Simulation summary

## LiCuO (space group I4/mmm), Mn atom occupying a Li lattice site
HSE06 results
transition level ε(+1/0) measured from the VBM: 1.83 eV
transition level ε(+1/0) measured down from the CBM: 0.46 eV

## MgFeGaO4 (space group Imma)
HSE06 results
calculated Eg (direct): 3.12 eV

## Sr2MgAu4Ge3 (space group P-4m2)
r2SCAN results
bare Drude plasma energy: 4.67 eV
smallest eigenvalue of the unscreened plasma frequency tensor: 4.54 eV
lowest plasmon energy: 12.58 eV
solar absorptance of an opaque sample: 41 %
daylight transmission at 10 nm thickness: 29 %
width of the hyperbolic region: 0.00 eV

## CoPt (space group Pmma)
r2SCAN results
Co atomic magnetic moment μ(Co): 2.24 Bohr magnetons
Pt atomic magnetic moment μ(Pt): 0.45 Bohr magnetons
experimental value: CoPt (CuAuI type, P4/mmm): ordered moment 1.6 μB (for Co, ordered); CoPt (P4/mmm): ordered moment 0.25 μB (powder, for Pt, neutron diffraction)

## Fe2CuGe2(001) surface (space group Pmma), top layer Ge, then Fe
r2SCAN results
workfunction: 4.9 eV

## Cu6TaNbS8 (space group P-4m2)
HSE06 results
calculated energy band gap: 2.7 eV

## Hf3GeC (space group Cmcm)
r2SCAN results
Bader partial charge averaged over Hf sites: 1.39 e
Bader partial charge averaged over Ge sites: -1.87 e
Bader partial charge averaged over C sites: -2.29 e

## RbTi2(PO4)3 (space group R-3c)
vdW-DF3-opt2 results
elastic tensor component C33: 226 GPa
elastic tensor component C44: 80.9 GPa
elastic tensor component C66: 48.6 GPa

## LaSiP3 (space group P21/c)
r2SCAN results
elastic stiffness constant C11: 118 GPa
elastic stiffness constant C12: 39.2 GPa
elastic stiffness constant C13: 47.2 GPa
elastic stiffness constant C22: 104 GPa
elastic stiffness constant C23: 37.6 GPa
elastic stiffness constant C33: 97.7 GPa

## Ca2MoO4F (space group C2/m)
r²SCAN+U shifted to the HSE06 gap results
refractive index for 589 nm light polarised at an angle of 23° to the a-axis: 2.02
refractive index along the b axis at 589 nm: 2.23
refractive index at 589 nm at 49° to the c axis: 2.41

## YGe (001)/PdCoO2 (0001)
r²SCAN+rVV10 results
work of separation W_sep: 3.97 J/m²
shortest nearest-neighbour distance across the interface: 2.35 Å
contact potential across the interface: -1.25 eV

## C5H12Cl2N4OZn (space group P-1)
r²SCAN+D3(BJ) results
min. optical phonon freq. at Γ (imag. as negative): 37.56 cm-1